DFT results

With r²SCAN, we obtain for Y8Ge3SeS4 (space group No. 166) an absorption cross section per unit volume of a small sphere in water from 400 to 700 nm of 16 μm²/μm³ and an absorption cross section per unit volume of a small sphere in water from 700 to 1350 nm of 11 μm²/μm³.
With r2SCAN+rVV10 with HSE06 band edges, we obtain for aluminum fluoride (10-14) [R-3c] on a phosphorus pentoxide (100) [Pnma] substrate a VBO (AlF3 − P2O5) of -1.80 eV and a CBO (AlF3 − P2O5) of 1.34 eV.
With r²SCAN, we obtain for Sr3Ni4Ir2As6 (space group No. 71) a 450 nm reflectance of 34 %, a 550 nm reflectance of 44 %, a 633 nm reflectance of 48 % and a 650 nm reflectance of 49 %.
With r²SCAN, we obtain for La2Pd3PtSn4 (space group No. 115) a 450 nm reflectance of 32 %, a 550 nm reflectance of 53 %, a 633 nm reflectance of 56 % and a 650 nm reflectance of 57 %.
Calculations on NbZn2 (space group No. 139) with HSE03 yield a bulk modulus B0 of 124 GPa.
With r2SCAN+rVV10, we obtain for BaMgGeS4 (space group No. 11) an elastic stiffness C46 of -0.3 GPa.
With r2SCAN+U+rVV10, we obtain for CsMn2PuCl8 (space group No. 148) an atomic volume of 28.7 A^3/atom.
With r²SCAN, we obtain for CuNb2O6 (space group No. 2) a 1D u_rms(Cu) at 0 K of 0.044 angstrom, a 1D u_rms(Nb) at 0 K of 0.032 angstrom and a 1D u_rms(O) at 0 K of 0.057 angstrom.
With GGA-PBEsol, we obtain for MoAlN2 (space group No. 156) a bulk modulus B0 of 226 GPa.
Calculations on interstitial Ga in ZnGa2Se4 (space group P-42m) with r2SCAN with HSE06 band edges (remark: further charges may be stable) yield a (3+/+) charge transition level above the VBM of 1.46 eV and a (3+/+) charge transition level below the CBM of 0.71 eV.
Calculations on conduction-band electrons in MgZn2TeO6 (space group No. 15) with r2SCAN + SOC yield a maximum power factor divided by relaxation time at 300 K of 2.3 ×10¹⁰ W/(m K² s), a maximum power factor divided by relaxation time at 600 K of 6.4 ×10¹⁰ W/(m K² s) and a maximum power factor divided by relaxation time at 900 K of 11 ×10¹⁰ W/(m K² s).
With GGA-PBEsol, we obtain for Cu5S4Te (space group No. 160) a minimum optical phonon frequency ω_min at the Γ point (imaginary modes negative) of 33.04 1/cm.
With B1WC, we obtain for CuFeI4 (space group No. 82) (remark: not the ground state) a largest atomic spin magnetic moment of 3.715 μ_B.
With r²SCAN, we obtain for BaCu10P4 (space group No. 12) (remark: metallic, and in good metals electrons carry most of the heat) a B/G ratio of 2.53, a vl of 4.78 km s⁻¹, a transverse sound velocity of 2.43 km s⁻¹, a mean sound velocity vm of 2.73 km s⁻¹, a Debye temperature θD of 335 K and a minimum lattice thermal conductivity of 0.91 W/(m K).
With r²SCAN, we obtain for Hf4AlC2S (space group No. 187) an imaginary dielectric function ε2 (interband only) at 3 eV of 13 and an imaginary dielectric function ε2 (interband only) at 5 eV of 8.9.
Calculations on AgGa4Sn (space group No. 12) with r²SCAN yield a mean atoms-in-molecules (AIM) charge on Ag of -0.45 e, a mean atoms-in-molecules (AIM) charge on Ga of 0.14 e and a mean atoms-in-molecules (AIM) charge on Sn of -0.12 e.
Calculations on CaGe2O5 (space group No. 2) with r2SCAN+D3(BJ) (remark: doubtful: it includes the strain energy of another functional's geometry) yield a ΔHf of -2.33 eV per atom.
Calculations on AcNbO4 (space group Pnma) with HSE yield a net spin moment of 0.00 μ_B/atom.
With r2SCAN+rVV10, we obtain for amorphous B0.58Al0.42O1.5 (remark: a learned potential made the glass) a longitudinal acoustic (LA) sound velocity vLA of 6.02 km s⁻¹ and a shear wave velocity of 3.51 km s⁻¹.
With GW (G0W0@r2SCAN), we obtain for 2H-WSe2 (space group No. 194) a calculated lowest direct bandgap of 1.93 eV, a QP renormalization factor Z_VBM of 0.76, a quasi-particle pole strength at the conduction band bottom of 0.77, a bandgap calculated with spin–orbit coupling (SOC) of 1.39 eV and a calculated Eg^dir (with SOC) of 1.71 eV. Measurements on it find a smallest direct gap of 1.69 eV (0 K, reflectance of the A exciton) and a band gap of 1.2 eV (indirect).
Calculations on Sn2P3O10 (space group No. 11) with r²SCAN yield a density of states at the Fermi level of 0.12 per eV per atom.
Calculations on BaNiZn2 (space group Cmcm) with r²SCAN yield an electron-phonon resistivity at 300 K of 30.0 uOhm cm.
Calculations on CaMnSnO4 (space group No. 26) (gap: own, wavelength: 589, thickness: 50) with r2SCAN+U with independent particles and r2SCAN+U's gap, at long wavelengths yield a long-wavelength refractive index (IPA) of 2.03 and a long-wavelength birefringence in the independent-particle approximation of 0.017.
Calculations on FePd3 (space group No. 166) with DFT-LDA yield a net spin moment of 0.96 μ_B/atom. Experimentally, FePd3 (Pm-3m) has a saturation moment per atom of 1.09 μB (experimental moment per formula unit).